1. tetragonal Zr₅In₇Ga₅Sn₃ (I4/m, #87): DFT-r2SCAN volume 20.8 Å3/atom
2. Cs3LaTb2Te6 (C2/m): r2SCAN+rVV10 volume 40.3 Å3/atom
3. cubic NbIr₃ (Pm-3m, #221), ε_biax = +2.25% in the (001) plane: DFT-HSE06 volume 15.0 Å3/atom; vs experimental value: unstrained NbIr3 (Pm-3m): volume = 14.75 Å³/atom (diffraction)
4. rhombohedral SrAl₂Ge₂As₂ (R-3m, #166): r2SCAN+rVV10 volume 23.8 Å3/atom
5. orthorhombic La₂InSi (Amm2, #38): DFT-r2SCAN volume 29.2 Å3/atom
6. trigonal MgTlO₆Br (P312, #149): DFT-PBEsol volume 11.6 Å3/atom
7. orthorhombic Ag₂Cu₄Al (Imm2, #44): PET-OMAD-S (machine-learned potential) volume 13.3 Å3/atom
8. tetragonal Ga₅P₄As (I-4m2, #119): DFT-PBEsol volume 20.6 Å3/atom
9. rhombohedral CaNi (R-3m, #166): DFT-r2SCAN volume 24.7 Å3/atom
10. orthorhombic MnFe₃Co₃ (Fmm2, #42), uniaxial [010] strain of +1.2%: MACE-MPA-0 (machine-learned potential) volume 11.6 Å3/atom
11. tetragonal WPt₃In₂ (P4/mmm, #123): SCAN+rVV10 volume 16.3 Å3/atom
12. trigonal LaCu₃S₃ (P-31m, #162): DFT-HSE06 volume 19.1 Å3/atom
13. monoclinic SnNb₂O₆ (C2/c, #15), ε_biax = +1.5% in the (001) plane: DFT-r2SCAN volume 13.3 Å3/atom; vs experimental value: unstrained SnNb2O6 (C2/c): volume = 12.87 Å³/atom (diffraction)
14. monoclinic Sr₂InSi (C2, #5): DFT-r2SCAN volume 32.1 Å3/atom
15. CuNi5Mn2 (I4/mmm): MACE-MPA-0 (machine-learned potential) volume 11.6 Å3/atom
16. monoclinic Na₂LiBO₃ (C2, #5): DFT-r2SCAN volume 10.6 Å3/atom
17. MgNb2Rh3 (P4/mmm): mBEEF volume 15.2 Å3/atom
18. tetragonal Mg₈Hg₄Zn₃BeS₁₆ (I-4m2, #119): r2SCANh volume 22.1 Å3/atom
19. olivine-type Mg₂SnSe₄: r2SCAN+rVV10 volume 25.0 Å3/atom
20. tetragonal Sc₃Co₂Ga (P4/mmm, #123), uniaxial [001] strain of -1.2%: DFT-r2SCAN volume 16.7 Å3/atom
21. orthorhombic Y₂SnGe (Amm2, #38), 3/3 SL: DFT-r2SCAN volume 25.1 Å3/atom
22. monoclinic CsKCAs₂ (C2/m, #12), 4/4 SL: DFT-PBEsol volume 34.9 Å3/atom
23. orthorhombic Y₅SbAs₄ (Immm, #71): DFT-PBEsol volume 24.7 Å3/atom
24. tetragonal Ta₃NbSe₂ (P4mm, #99): vdW-DF-cx volume 18.4 Å3/atom
25. rhombohedral In₅As₄Sb (R3m, #160), at 2 GPa: PET-OMAD-S (machine-learned potential) volume 28.4 Å3/atom
26. tetragonal Mn₃Ge (I4/mmm, #139), ε_biax = +1% in the (100) plane: DFT-PBEsol (remark: not the ground state) volume 11.6 Å3/atom
27. trigonal Li₃ScAs₂ (P-3m1, #164): DFT-HSE06 volume 15.9 Å3/atom
28. monoclinic LiInZrSe₃ (P2₁/m, #11): DFT-r2SCAN volume 25.3 Å3/atom
29. rhombohedral SrCaSe₂ (R-3m, #166): r2SCAN+rVV10 volume 28.0 Å3/atom
30. monoclinic AlWO₄ (C2/m, #12): r2SCAN+U volume 9.9 Å3/atom; vs experimental value: volume = 9.78 Å³/atom (diffraction)
31. rhombohedral AcMo₃(BO₃)₄ (R32, #155): r2SCAN+U volume 11.5 Å3/atom
32. monoclinic Fe₄Al₁₃ (C2/m, #12): DFT-r2SCAN volume 14.1 Å3/atom